According to lab measurements, Mn3As2H26C6S6N8 (P-1, Z = 1, 293 K, diffraction) has a conventional cell volume of 564.7 Å³.
According to lab measurements, LiTmO2 (tetragonal, I41/amd, Z = 4, powder) has a conventional cell volume of 195.5 Å³.
In the laboratory, ScInAg2 (Fm-3m, 16 atoms per cell, diffraction) shows a conventional cell volume of 303.5 Å³.
According to lab measurements, Cs3MnF7 (K3SiF7 type, P4/mbm, 22 atoms per cell) has a conventional cell volume of 436.6 Å³.